Formula	Space group	Case	Method	Result	measured
CsPbClF$_{2}$	No. 38	-	DFT (PBEsol)	ΔE$_{f}$ -2.2 eV atom⁻¹	-
as-grown Ge:Ga (Ga concentration 10^19.35 cm⁻³, growth at 800 °C)	-	-	VASP (PBEsol with hybrid band edges)	log10 of the p-type carrier density in 1/cm³ 19.35	-
intermetallic Fe$_{2}$RhPd	No. 123	-	r2SCAN meta-GGA	net magnetic moment μ 2.0 Bohr magnetons per atom	-
cubic perovskite KTaO$_{3}$	-	-	PET-OMAD-S (machine-learned potential)	isotropic shear modulus μ (Hill approximation) 119.7 GPa; Hill Young's modulus E$_{H}$ 297.5 GPa; maximum phonon frequency at Γ (simulation cell) 901.8 1/cm; polycrystalline Poisson's ratio ν (Hill average) 0.243; longitudinal acoustic velocity (polycrystalline average) 7.077 km/s; transverse acoustic velocity v$_{T}$ in polycrystalline form 4.126 km/s	shear modulus = 124 GPa, Young's modulus = 316 GPa, Poisson's ratio = 0.27
KCr3O8	C2/m	-	r2SCAN meta-GGA	ρ 3.03 g cm⁻³; cohesive energy 4.90 eV atom⁻¹	-
magnesium cobalt hydride (Mg$_{2}$CoH$_{5}$)	No. 107	gap: HSE06, wavelength: 589, thickness: 500	r2SCAN with independent particles and HSE06's gap, at 589 nm	n at 589 nm (for ħω < direct E$_{g}$) 2.67; birefringence Δn at 589 nm for a photon energy below the direct gap 0.494	-
scandium thorium sulfide (ScThS$_{3}$)	No. 63	-	r2SCAN+rVV10	ρ 5.83 g cm⁻³; energy relative to competing phases 20 meV/atom; cohesive energy 6.24 eV atom⁻¹; density of states at the Fermi level 0.28 per eV per atom	-
Sr2TlN	Cmcm, no. 63	wavelength: 633, thickness: 10	r2SCAN, for the best-conducting or the mean polarisation	lowest plasmon resonance energy (max-conductivity or avg. polarization) 9.40 eV	-
cesium magnesium antimonide (CsMg$_{4}$Sb$_{3}$)	No. 123	-	DFT (PBE)	ρ 3.75 g cm⁻³; cohesive energy 2.36 eV atom⁻¹	-
vanadium technetium chloride (VTcCl$_{6}$)	No. 162	-	r2SCAN+U+rVV10	net magnetic moment μ 0.8 Bohr magnetons per atom	-
rubidium tin fluoride (RbSn$_{2}$F$_{5}$)	No. 11	-	r2SCAN+rVV10	net magnetic moment μ 0.0 Bohr magnetons per atom	-
taaffeite (Mg$_{3}$BeAl$_{8}$O$_{16}$)	-	-	a hybrid's calculation of manganese's light (HSE06 ΔSCF on r2SCAN+U's structure, scaled to measurement)	photon energy of Mn(II) emission 2.39 eV	-
HfPdGe	F-43m	-	r2SCAN meta-GGA	net magnetic moment μ 0.0 Bohr magnetons per atom	-
sodium lithium hydride (NaLi$_{2}$H$_{3}$)	No. 36	-	r2SCAN meta-GGA	net magnetic moment μ 0.0 Bohr magnetons per atom	-
cesium iron chloride (Cs$_{2}$FeCl$_{5}$)	No. 123	-	r2SCAN+U+rVV10	max. atomic moment 4.03 μB; J$_{s}$ 0.00 T; FM stabilisation energy against the most favourable competing order -96 meV per magnetic atom	-
titanium iron boride (Ti$_{3}$FeB$_{5}$)	No. 38	-	r2SCAN meta-GGA	ρ 5.04 g cm⁻³; energy relative to competing phases 83 meV/atom; cohesive energy 6.40 eV atom⁻¹; density of states at the Fermi level 0.19 per eV per atom	-
LiBiSeS	No. 36	-	r2SCAN+D4	net magnetic moment μ 0.0 Bohr magnetons per atom	-
scheelite ZrGeO$_{4}$	-	-	DFT (PBEsol)	computed minimum direct band gap 4.016 eV	-
montroydite (HgO)	No. 62	-	r2SCAN+rVV10	average volume per atom 16 Å³ per atom	volume = 16.07 Å³/atom (diffraction)
Li$_{3}$B$_{3}$N$_{4}$	No. 57	-	r2SCANh	ΔE$_{f}$ -1.0 eV atom⁻¹	-
CaAg$_{2}$GeS$_{4}$	No. 23	-	DD-RSH-CAM with spin-orbit coupling	computed bandgap energy 1.7 eV	-
TiIr2Zn	Fm-3m	-	r2SCAN meta-GGA	net magnetic moment μ 0.0 Bohr magnetons per atom	-
nickel aluminum silicide (Ni$_{2}$Al$_{2}$Si)	No. 164	-	the RPA on formation and cohesion (on PBEsol's orbitals)	E$_{f}$ (RPA) -0.52 eV atom⁻¹	-
ZnLa	Pm-3m	-	WC	density of states N(E) averaged over approximately E$_{F}$ ± 0.2 eV 0.993 states/eV per atom; mean Fermi speed 4.292 10⁵ m/s; Drude plasma energy ħω_p averaged over directions 5.081 eV; (ρλ)_avg over directions 10.70 10⁻¹⁶ Ω m²	-